DFT results

Formula  Symmetry  Case  Functional  Remark  Result  observed
InP3Si  Pnma, No. 62  -  r2SCAN  -  F_vib(50 K) 49 meV atom⁻¹; F_vib(100 K) 47 meV atom⁻¹; F_vib(200 K) 33 meV atom⁻¹; F_vib(298 K) 11 meV atom⁻¹; F_vib(600 K) -96 meV atom⁻¹; F_vib(1000 K) -295 meV atom⁻¹  -
As3SSc8Se4  R-3m, No. 166  -  r2SCAN  -  imaginary part of the interband dielectric function at 0.5 eV 8.9; imaginary part of the interband dielectric function at 0.75 eV 13; imaginary part of the interband dielectric function at 1 eV 9.4; imaginary part of the interband dielectric function at 1.25 eV 4.7; imaginary part of the interband dielectric function at 1.5 eV 3.2; imaginary part of the interband dielectric function at 2 eV 3.8  -
Cr3Li4O16Ti5  Cm, No. 8  -  r2SCAN+U  -  calculated band gap Eg 0.60 eV  -
RbVWO6  P312  -  r2SCAN  -  effective mass of electrons 1.40 m₀  -
Ga5InSn4  P4/mmm, No. 123  -  HSE06  -  calculated band gap Eg 0.00 eV  -
CaO8Si3Zn  P-1, No. 2  conduction-band electrons  r2SCAN + spin-orbit coupling  -  Seebeck coefficient S at T = 600 K and doping concentration 1e+18 cm⁻³ -493 μV K⁻¹; Seebeck coefficient S at T = 600 K and doping concentration 1e+19 cm⁻³ -297 μV K⁻¹; Seebeck coefficient S at T = 600 K and doping concentration 1e+20 cm⁻³ -123 μV K⁻¹  -
Ba2Ge4Mg3  C2/m, No. 12  -  r2SCAN  -  Ba 5d partial density of states at the Fermi level per eV per Ba atom 0.54; Ge 4s partial density of states at the Fermi level per eV per Ge atom 0.050; Ge 4p partial density of states at the Fermi level per eV per Ge atom 0.24  -
Ag2ClI  P4/mmm, No. 123  -  vdW-DF3-opt2  doubtful: the cell and its end members may not have kept one structure  formation energy referenced to the Fm-3m phases of AgCl and AgI 22.17 meV atom⁻¹  -
TaNO  I41md  -  r2SCAN  -  volume per atom 13.1 A^3/atom  TaNO (P21/c): volume = 10.76 Å³/atom (diffraction)
CsCuF5  Immm, No. 71  -  HSE06  -  largest sphere-integrated Cu moment magnitude 0.57 Bohr magnetons  -
AsAuS  Pca21, No. 29  valence-band holes  r2SCAN + spin-orbit coupling  The undoped crystal's own electrons and holes change the coefficient by 10 μV/K or more up to 10¹⁸ per cm³ at 600 K and up to 10¹⁹ at 900 K, and the second set's often at heavier doping and lower temperature too. Those values hang on the gap, and on giving electrons and holes the same relaxation time. r2SCAN usually makes a gap too narrow. HSE06 gives these bands a gap of 0.84 eV  maximum S²σ/τ at 300 K 15 ×10¹⁰ W/(m K² s); maximum S²σ/τ at 600 K 34 ×10¹⁰ W/(m K² s); maximum S²σ/τ at 900 K 49 ×10¹⁰ W/(m K² s)  -
monoclinic zirconium dioxide  P21/c, No. 14  chlorine–niobium defect pair (Cl_O–Nb_Zr)  r2SCAN  -  transition level (+4/+2) above Ev -0.31 eV; double donor level (+2/+1) above Ev 2.79 eV; donor level (+1/0) above Ev 3.23 eV; acceptor level (0/−1) above Ev 4.17 eV; double acceptor level (−1/−2) above Ev 4.37 eV  -
BaV3O8  P-1  -  r2SCAN+U  -  B/G ratio 1.49; speed of longitudinal sound waves 4.78 km s⁻¹; shear wave velocity 2.84 km s⁻¹; Debye sound velocity vD 3.14 km s⁻¹; Debye temp. 395 K; κL,min 1.0 W/mK  -
Sr2InHfO6  P21/c  -  r2SCAN  -  magnitude of e²qQ/h at the In site 22.8 MHz; highest NQR transition frequency for In 3.69 MHz; EFG tensor eigenvalue Vzz for Hf 2.48 ×10²¹ V/m²; asymmetry parameter of the electric field gradient at Hf 0.09; magnitude of e²qQ/h at the Hf site 202 MHz; highest NQR transition frequency for Hf 43.3 MHz  -
anti-Ruddlesden-Popper Ba4Sb2O  I4/mmm  O vacancy  r2SCAN+rVV10 with HSE06 band edges  further charges may be stable; The perfect crystal gains by a distortion that a defect or a carrier set off in another calculation, so it is probably unstable at 0 K, and these numbers are for the undistorted form  number of unpaired electrons in the +2 charge state 0.00; number of unpaired electrons in the +1 charge state 1  -
C13H9CoN5O5  C2/c, No. 15  -  r2SCAN+rVV10  -  G-modulus 14.6 GPa; Young's modulus 38.4 GPa; negative ratio of transverse to axial strain 0.31; calculated density 2.01 g/cm^3; bulk modulus B 25.0 GPa; universal anisotropy index (5G_V/GR + KV/KR − 6) 7.1  -
La2Pd6Si  R-3m, No. 166  -  r2SCAN  -  Si 3p electron count per atom (filled states) 2.8; band center ε_3p − EF of occupied Si states -3.85 eV  -
Nb2RuTa2  I4/mmm, No. 139  scandium dopant on a tantalum site (Sc_Ta), 1 of 10 replaced  OFR2  -  DOS near EF (about ±0.4 eV) 0.713 states/eV per atom  -
film of Cu3Al(100) (Pmmn) on CdTe(110) (F-43m)  -  -  r2SCAN+rVV10  this method failed a lab check: work of separation  ideal work of separation (W_sep) 0.962 J m-2  -
diamond (carbon)  -  iridium substitutional (Ir_C)  DD-RSH-CAM  -  donor level (+1/0) above Ev 3.37 eV; donor level (+1/0) below Ec 2.20 eV  -
CoFeO8Sr4  Cmmm, No. 65  -  r2SCAN+U  -  second-order elastic constant C11 212 GPa; second-order elastic constant C12 79.1 GPa; second-order elastic constant C13 58.9 GPa; second-order elastic constant C22 235 GPa; second-order elastic constant C23 79.1 GPa; second-order elastic constant C33 214 GPa  -
Cd2P4SiSn  I-4, No. 82  tantalum dopant on a silicon site (Ta_Si)  the study of a defect in HSE06 (with r2SCAN's lattice and size correction)  -  HSE06 acceptor ionisation energy of the defect, measured from the top of the valence band 1.84 eV; HSE06 energy separation between the deepest defect level and the nearest band edge 0.86 eV; EC − ED for Ta (HSE06) 0.86 eV  -
AgInSe3Zn  Cm, No. 8  -  r2SCAN+rVV10 and r2SCAN  -  maximum longitudinal piezoelectric stress coefficient 0.24 C/m2; maximum longitudinal piezoelectric coefficient d33* 4.7 pC/N; max. shear d coefficient 8.8 pC/N; hydrostatic piezoelectric strain coefficient (magnitude) 0.4 pC/N; piezoelectric voltage constant g33 maximized over crystal orientation 49.3 mV m/N; largest squared thickness coupling factor 0.7 %  -
FePdSb2Zr2  I-42d, No. 122  absolute temperature 600 K  r2SCAN  -  lattice contribution to the thermal conductivity parallel to a 5.0 W/mK; b-axis lattice thermal conductivity 5.0 W/mK; lattice thermal conductivity κl in the c direction 4.9 W/mK  -